First-principles data

inverse weberite MnFeF5·2H2O by r2SCAN+U -> O-site Vzz -16.0 ×10²¹ V/m², EFG asymmetry parameter η at the O site 0.61, size of the O NMR quadrupolar coupling CQ 9.90 MHz, maximum oxygen nuclear quadrupole resonance (NQR) frequency 2.79 MHz, H-site Vzz 3.79 ×10²¹ V/m², EFG asymmetry parameter η at the H site 0.14
Al2(CN2)3 in R-3c, holes by r2SCAN + spin-orbit coupling -> Seebeck coefficient at room temperature and a carrier concentration of 1e+18 cm⁻³ 706 μV/K, Seebeck coefficient at room temperature and a carrier concentration of 1e+19 cm⁻³ 508 μV/K, Seebeck coefficient at room temperature and a carrier concentration of 1e+20 cm⁻³ 313 μV/K, Seebeck coefficient at room temperature and a carrier concentration of 1e+21 cm⁻³ 137 μV/K
Ba1 Mg4 Si3 in P4/mmm, tetragonal by r2SCAN -> computed bandgap 0.0 eV
Mg2CdTe3 in Cc, Mg vacancy, site 4a at 0 0.08 0 by r2SCAN+rVV10 with HSE06 band edges (remark: further charges may be stable) -> (-1/-2) defect level above the top of the valence band 1.34 eV, (-1/-2) defect level below the bottom of the conduction band 1.37 eV
Ag1 Cu1 F8 Hg2 in P-1, triclinic by r2SCAN shifted to the HSE06 gap -> refractive index n (λ → ∞) 1.79, ε_inf 3.21, RI at 589 nm 1.88, birefringence in the long-wavelength limit 0.206, double refraction for 589 nm light 0.323, Abbe number 7.8
Ba3 O9 Sn1 Ti2 in Cmm2, orthorhombic, neutral barium-on-titanium antisite, 30-atom cell by HSE12s -> computed largest energy gap near the Fermi level 5.107 eV, computed energy separation between the highest filled and lowest empty states 5.107 eV
Ag5 Pt4 in I4/mmm, tetragonal, (100) facet, 8.5 Å film by r2SCAN -> surface energy γ 1.4 J m⁻²
Ag1 Al1 Te4 Zn2 in I-42m, tetragonal, conduction electrons by r2SCAN + spin-orbit coupling -> Seebeck coefficient at 900 K and a carrier concentration of 1e+18 cm⁻³ -432 μV/K, Seebeck coefficient at 900 K and a carrier concentration of 1e+19 cm⁻³ -253 μV/K, Seebeck coefficient at 900 K and a carrier concentration of 1e+20 cm⁻³ -146 μV/K
Cu1 Nb3 in P4/nmm, tetragonal by PBEsol -> K0 179 GPa
Ge3 I2 S2 in C2/m, monoclinic, 2D sheet, 1 layer by r2SCAN+rVV10 -> cleavage energy Ecl 0.3 J m⁻²
Cu2HfSeS2 in C2/m by r2SCAN shifted to the HSE06 gap -> computed energy difference ΔE (absorption onset minus band gap) 0.44 eV, optical absorption edge at 10 μm⁻¹ (direct transitions only) 2.45 eV, direct contribution to the absorption coefficient at 589 nm 3.6 per μm, theoretical maximum power conversion efficiency of a 0.5 μm thick solar cell from direct absorption 20.4 %
Ba1 Mg2 P2 in P-3m1, trigonal, at 600 K by r2SCAN+rVV10 -> median free path of the heat carriers 24 nm, κ-weighted median phonon speed 3.0 km/s, median lifetime of the phonons responsible for heat conduction 8.3 ps
C14H8N2O4 in Pc by HSE06 -> computed bandgap 3.8 eV
Pt1 Rh1 Si2 Sr1 in I-4m2, tetragonal by r2SCAN -> Fermi-level density of states 0.59 per eV per atom
ScTi2N3 in Immm, (010) surface, ending in ScTi2N3 over ScTi2N3 by r2SCAN -> work function φ 2.5 eV
rubidium hexachlorostannate (Rb2SnCl6) in Fm-3m, cubic by GW (G0W0 from r2SCAN) -> computed minimum direct energy gap 5.37 eV, Z_VBM 0.80, QP renormalization factor Z_CBM 0.84, computed band gap with SOC 5.35 eV, computed SOC-corrected minimum direct gap 5.35 eV [lab value: optical gap = 4.42 eV (powder, diffuse reflectance)]
Cu2MgSiSe2S2 in Fmm2, at 600 K by r2SCAN -> median free path of the heat carriers 51 nm, κ-weighted median phonon speed 2.5 km/s, median lifetime of the phonons responsible for heat conduction 18 ps
C2/m TaAs2(10-1) on I4/mcm Mo2B(101) by r2SCAN+rVV10 -> W_sep 2.94 J m⁻², shortest interatomic distance across the interface 2.26 Å, work function of TaAs2 minus that of Mo2B 1.01 eV
Al1 Lu3 O6 in R-3, rhombohedral, (21-34) facet, LuO termination above LuO2, from the bulk band edges by r2SCAN -> surface IP 5.5 eV
As4 Ca1 In2 Sr2 in C2/m, monoclinic by HSE06 + spin-orbit coupling -> intrinsic conductivity per unit relaxation time (σ/τ) at T = 600 K 0.0057 ×10¹⁸ per Ω m s, intrinsic conductivity per unit relaxation time (σ/τ) at T = 900 K 0.11 ×10¹⁸ per Ω m s
Te in P3121, -0.5% uniaxial strain along [0001] by HSE06 -> computed direct gap Eg,dir 1.138 eV [lab value: unstrained Te (P3221): band gap = 0.33 eV]
C5H6AgClN2O4 in P-1, triclinic by HSE06 -> computed bandgap 4.1 eV
face-centered cubic platinum by r2SCAN -> K0 272 GPa [lab value: bulk modulus = 276 GPa (fcc)]
Al1 Au1 Hf1 in P-6m2, hexagonal by LDA -> cell volume per atom 17 A^3/atom